We ran r²SCAN+rVV10 on ordered In0.5Al0.5Sb in P-4m2 and found that its V/N is 31.8 Å³ per atom.
We ran DFT-r2SCAN on Al2CuPt in P-6m2 and found that its density of states within about 0.2 eV of the Fermi energy is 0.318 states/eV per atom.
We ran DFT-r2SCAN on NaClO3 in R3m and found that its crystallographic density Dx is 2.44 g/cm³, its decomposition energy (negative if stable) is 172 meV atom⁻¹ and its cohesive energy Ec is 2.86 eV/atom. Measurements on NaClO3 (FeSi type, P213) find a density of 2.49 g/cm³.
We ran DFT-r2SCAN on TiScSiP in Cmcm (remark: the magnetic order is undecided) and found that its site magnetic moment (max.) is 0.12 Bohr magnetons, its magnetization is 0.03 T, its Fermi-level spin polarization magnitude is 8 % and its energy by which FM order is favored over the best competing order is 3 meV per magnetic atom.
We ran DFT-r2SCAN on TlLaBr4 in R-3m and found that its V/N is 35.7 Å³ per atom.
We ran DFT-r2SCAN on double perovskite WMgSr2O6 in I4/m and found that its crystallographic density Dx is 6.44 g/cm³, its decomposition energy (negative if stable) is -55 meV atom⁻¹ and its cohesive energy Ec is 6.05 eV/atom.
When Cu2AgIr in P4/mmm is calculated with DFT-PBEsol, the lowest Γ-point phonon frequency excluding acoustic modes (imaginary reported as negative) is 25.03 1/cm.
When Rb2(N3)Br in I4/mcm is calculated with DFT-r2SCAN (remark: with a line 99% as strong at 162 cm⁻¹), the Raman shift of the strongest line from 120 to 400 cm⁻¹ is 154 1/cm.
When Pb3CaTe4 in Pm-3m is calculated with PBEsol, Reuss's bound at 300 K, the Reuss-averaged bulk modulus at room temperature (PBEsol) is 42 GPa.
When BiTlO2 in C2/c is calculated with DFT-r2SCAN, the V/N is 21.9 Å³ per atom.
We ran DFT-r2SCAN on LiHS in I222 and found that its V/N is 16.0 Å³ per atom. In experiments on LiHS (Ama2), the volume is 15.90 Å³/atom (diffraction).
When cubic diamond (C) (under biaxial strain of +1.6% in the (001) plane) is calculated with GW (G0W0@PBE), the calculated direct gap Eg,dir is 6.910 eV. Experiment gives unstrained C (diamond, Fd-3m) a smallest direct gap of 7.3 eV.
We ran GW (G0W0@LDA) on zinc-blende AlP in F-43m ([110]–[001] shear strain: +2.4%) and found that its calculated band-gap energy is 2.26 eV. Experimentally, unstrained AlP (F-43m) has a band gap of 2.45 eV (300 K, indirect absorption edge).
When CdLaSr in P4/mbm is calculated with DFT-r2SCAN, the magnetization M is 0.00 μB per atom.
We ran PET-OMat-S (machine-learned potential) on MgNaAs in P4/nmm (under biaxial strain of -2% in the (001) plane) and found that its κl,avg (300 K) is 2.725 W/mK, its phonon thermal conductivity κph in the plane normal to c at room temperature is 3.259 W/mK, its lattice thermal conductivity parallel to c (300 K) is 1.656 W/mK and its average lattice thermal conductivity of the isotopically pure crystal at room temperature is 2.777 W/mK.
We ran DFT-r2SCAN on Au2Na in P6/mmm and found that its basal-plane ρe-ph at room temperature is 6.388 micro-ohm cm, its phonon-induced electrical resistivity in the c direction at room temperature is 2.599 micro-ohm cm, its electron-phonon coupling constant λ is 0.217 and its electron mean free path at room temperature is 27.48 nm.
We ran rev-vdW-DF2 on BaLiN in R-3m and found that its crystallographic density Dx is 4.23 g/cm³ and its DOS at the Fermi level is 0.252 per eV per atom.
When AlB2N3 in I-4m2 ((100) biaxial strain, ε∥ = +1%, ε⊥ = 0) is calculated with DFT (LDA), the E_strained − E_unstrained is 3.421 meV atom⁻¹ and the half-trace of the in-plane stress tensor (compression negative) is 8.129 GPa.
We ran DFT-HSE06 on rock-salt SrTe in Fm-3m and found that its magnetization M is 0.00 μB per atom.
We ran PBE+D3(BJ) on a sheet of HfSnS2Se2 in Pm (2 layers) and found that its cleavage energy is 0.37 J m-2.
When a neutral Ga monovacancy (next to 8 Ga, 3 Nb and 1 Ta) in ordered Ta0.5Nb0.5Ga3 in C2/m (supercell of 24 atoms) is calculated with DFT-PBE, the mean radial displacement of the defect's first coordination shell (positive outward) is -0.082 Å and the largest host-atom relaxation distance is 0.193 Å.
We ran DFT-r2SCAN on LuNa3F6 in P-1 and found that its calculated band-gap energy is 6.99 eV.
When TlCaCl3 in Pm-3m is calculated with DFT-HSE06, the E_form is -1.96 eV/atom.
We ran r²SCAN+U on Sn7Ni3Na6O20 in Pm and found that its crystallographic density Dx is 5.67 g/cm³ and its decomposition energy (negative if stable) is 88 meV atom⁻¹.